Simulation summary

With r²SCAN, we obtain for Ta2BC [Cmcm] a real part of the dielectric constant at a wavelength of 633 nm of 7.3 and an imaginary part of the dielectric constant at a wavelength of 633 nm of 15.
Calculations on B on Si's site next to interstitial C in 4H-SiC [P63mc] with HSE06 yield a spin magnetic moment in the +1 charge state of 0 Bohr magnetons, a spin magnetic moment in the 0 charge state of 1 Bohr magnetons and a spin magnetic moment in the -1 charge state of 0 Bohr magnetons.
With r2SCAN+rVV10, we obtain for a small hole polaron in Cd1 Se1 Te4 Zn4 [Imm2] (remark: no self-trapped carrier was found) a self-trapping energy of 0.00 eV.
With B3LYP, we obtain for rhombohedral lanthanum aluminate [R-3c] a computed Eg of 5.83 eV. In the lab, it shows a band gap of 5.6 eV (single crystal, optical measurement).
Calculations on C1 N1 Sc4 Sn2 [P-3m1] with r²SCAN yield a g(EF) of 0.40 per eV per atom.
Calculations on NiPt [P4/nmm] with r²SCAN yield a spectral width of the indefinite-permittivity range of 0.00 eV and a mean imaginary part of the interband dielectric function from 800 to 2500 nm of 54.
With r2SCAN+rVV10, we obtain for C28H16Cd2N4O8 [P-1] a K0 of 27 GPa.
With r2SCAN+rVV10, we obtain for Ba3 In1 La1 S6 [R-3c] (calculated at 600 K) a frequency ω at which the normalized cumulative κL of 100 nm grains reaches 50% of 45 cm^-1 and a frequency ω at which the normalized cumulative κL of 100 nm grains reaches 90% of 138 cm^-1.